DFT results

When D022 niobium trialuminide is calculated with DFT-PBEsol (remark: doubtful), the intrinsic resistivity at 300 K is 21.2 micro-ohm cm.
When In1 Pb2 Tl1 in R-3m is calculated with DFT-PBEsol, the intrinsic resistivity at 300 K is 17.9 micro-ohm cm.
We ran DFT-PBEsol on Cu2 La1 Si2 in I4/mmm and found that its intrinsic resistivity at 300 K is 11.9 micro-ohm cm.
We ran DFT-PBEsol on molybdenum dihydride in Fm-3m (remark: doubtful) and found that its intrinsic resistivity at 300 K is 18.3 micro-ohm cm.
In the lab, NbAs (I41md) shows a resistivity of 35 μΩ cm (single crystal, 300 K, electrical transport). We ran DFT (r2SCAN) on niobium arsenide in P-6m2 and found that its intrinsic resistivity at 300 K is 26.1 micro-ohm cm.
When HfZrN2 in P4/nmm is calculated with DFT-PBEsol, the intrinsic resistivity at 300 K is 12.4 micro-ohm cm.
We ran DFT (r2SCAN) on I1 Si1 Y2 in P6_3/mmc and found that its intrinsic resistivity at 300 K is 37.0 micro-ohm cm.
When LuNi2 Laves phase in Fd-3m is calculated with DFT-PBEsol, the intrinsic resistivity at 300 K is 21.9 micro-ohm cm.
We ran DFT-PBEsol on AuCu3-type ScGa3 and found that its intrinsic resistivity at 300 K is 12.3 micro-ohm cm.
When Au1 Zn1 in Pm-3m (lattice fixed to that of CuZn) is calculated with DFT (r2SCAN), the intrinsic resistivity at 300 K is 3.0 micro-ohm cm.
Experiment gives unstrained Mo3Si (cubic, Pm-3n) a resistivity of 21.6 μΩ cm. When A15 trimolybdenum silicide (lattice fixed to that of Mo3Ge) is calculated with DFT-PBEsol, the intrinsic resistivity at 300 K is 14.4 micro-ohm cm.
We ran DFT (r2SCAN) on In4 Rb1 in I4/mmm and found that its intrinsic resistivity at 300 K is 23.1 micro-ohm cm.
When L12 scandium trialuminide (-4.5% equibiaxial strain in (110), other strain components zero) is calculated with DFT-PBEsol, the intrinsic resistivity at 300 K is 4.9 micro-ohm cm.
We ran DFT-PBEsol on WC-type molybdenum phosphide and found that its intrinsic resistivity at 300 K is 10.2 micro-ohm cm.
We ran DFT (r2SCAN) on Al2 Ta1 Ti1 in P4/mmm (1/1 superlattice) and found that its intrinsic resistivity at 300 K is 14.4 micro-ohm cm.
Experimentally, unstrained LuH2 (cubic fluorite, Fm-3m) has a resistivity of 9.3 μΩ cm (295 K, four-probe resistivity). We ran DFT (r2SCAN) on fluorite-type lutetium dihydride in Fm-3m (+2.25% equibiaxial strain in (001), other strain components zero) and found that its intrinsic resistivity at 300 K is 15.9 micro-ohm cm.
We ran DFT-PBEsol on Nb1 Ni6 Sb1 in P-6m2 and found that its intrinsic resistivity at 300 K is 36.6 micro-ohm cm.
When Au1 Cu1 Ge2 in P-3m1 is calculated with DFT-PBEsol, the intrinsic resistivity at 300 K is 16.0 micro-ohm cm.
We ran DFT-PBEsol on Hf1 In1 N1 Ti1 in P-3m1 and found that its intrinsic resistivity at 300 K is 30.9 micro-ohm cm.
When B19 WIr in Pmma (+1.5% (001) biaxial strain) is calculated with DFT-PBEsol, the intrinsic resistivity at 300 K is 11.5 micro-ohm cm.
Experiment gives unstrained NbB (CrB type, Cmcm) a resistivity of 64.5 μΩ cm (298 K). We ran DFT-PBEsol on CrB-type niobium monoboride in Cmcm (-1% strain applied along the [010] axis) and found that its intrinsic resistivity at 300 K is 8.8 micro-ohm cm.
We ran DFT-PBEsol on Al1 Cu1 Rh2 in Pmm2 and found that its intrinsic resistivity at 300 K is 10.2 micro-ohm cm.
Measurements on unstrained ZrC (NaCl type (B1), Fm-3m) find a resistivity of 61 μΩ cm (300 K, 98% dense). When B1 zirconium monocarbide (+3.38% [110]/[001] shear strain) is calculated with DFT-PBEsol, the intrinsic resistivity at 300 K is 16.1 micro-ohm cm.
In experiments on ZrN (Fm-3m), the resistivity is 13.6 μΩ cm (cubic (A1)). When rock-salt ZrN in Fm-3m is calculated with DFT (r2SCAN), the intrinsic resistivity at 300 K is 14.7 micro-ohm cm.
In experiments on CuZn (β, Pm-3m) at ambient pressure, the resistivity is 4 μΩ cm (298 K, ordered, approximate, read from composition curve). When β′-CuZn (pressure: 4 GPa) is calculated with DFT-PBEsol, the intrinsic resistivity at 300 K is 3.9 micro-ohm cm.
When B2 TiRu in Pm-3m is calculated with DFT (r2SCAN), the intrinsic resistivity at 300 K is 5.3 micro-ohm cm.
We ran DFT-PBEsol on Ca1 H1 Ni1 P1 in P4/nmm and found that its intrinsic resistivity at 300 K is 28.7 micro-ohm cm.
We ran DFT-PBEsol on L10 PdZn and found that its intrinsic resistivity at 300 K is 3.8 micro-ohm cm.
We ran DFT (r2SCAN) on rocksalt lutetium monosulfide and found that its intrinsic resistivity at 300 K is 27.2 micro-ohm cm.
When alpha-NiS in P63/mmc (at 15 GPa) is calculated with DFT-PBEsol, the intrinsic resistivity at 300 K is 33.5 micro-ohm cm.
When Cu1 P1 Si1 Zr1 in P4/nmm is calculated with DFT-PBEsol, the intrinsic resistivity at 300 K is 15.9 micro-ohm cm.
We ran DFT-PBEsol on Rh3 W1 in P6_3/mmc and found that its intrinsic resistivity at 300 K is 19.0 micro-ohm cm.